DFT results

Q: What does r2SCAN+U give for Cu4Mo5O17 in P-1?
A: The formation energy is -1.60 eV/atom.

Q: What does r2SCAN+rVV10 give for Sr2AgSb2 in C2/m?
A: The formation energy is -0.90 eV/atom.

Task: estimate the rev-vdW-DF2 result for SiSTe in R-3m (remark: doubtful: it includes the strain energy of another functional's geometry).
Answer: formation energy -0.17 eV/atom

Q: What does DFT-r2SCAN give for Yb2Ni3B6 in Cmmm?
A: The formation energy is -0.53 eV/atom.

Q: What does r2SCAN+rVV10 give for TlAgSn2Cl6 in P1?
A: The formation energy is -1.08 eV/atom.

Task: estimate the DFT-r2SCAN result for ZnAlGe2As4 in Fmm2.
Answer: formation energy -0.20 eV/atom

Q: What does DFT-r2SCAN give for CaPt3O6 in Immm?
A: The formation energy is -1.10 eV/atom.

Task: estimate the DFT-r2SCAN result for BaPdSn3 in I4mm.
Answer: formation energy -0.67 eV/atom

Q: What does DFT-PBEsol give for lithium scandate (LiScO2) in I-42d?
A: The formation energy is -2.88 eV/atom.

Task: estimate the DFT-r2SCAN result for HoMgPt in P-62m.
Answer: formation energy -1.04 eV/atom

Q: What does LAK give for MgZn2-type GdRu2?
A: The formation energy is -0.30 eV/atom.
As measured, GdRu2 (P63/mmc) has a formation enthalpy of -65.1 kJ/mol, or -0.2249 eV/atom (powder, direct synthesis calorimetry).

Q: What does AM05 give for InGa2Al2As5 in Imm2?
A: The formation energy is -0.32 eV/atom.

Task: estimate the DFT-r2SCAN result for Mg2CdZnS4 in I-42m.
Answer: formation energy -1.26 eV/atom

Task: estimate the r2SCAN+rVV10 result for SrAu2Te2 in P-3m1.
Answer: formation energy -0.73 eV/atom

Task: estimate the DFT-PBEsol result for Ba2CaNb3O9 in P-3m1.
Answer: formation energy -2.96 eV/atom

Task: estimate the DFT-r2SCAN result for Li2SrSnTe2Se2 in Fmm2.
Answer: formation energy -1.16 eV/atom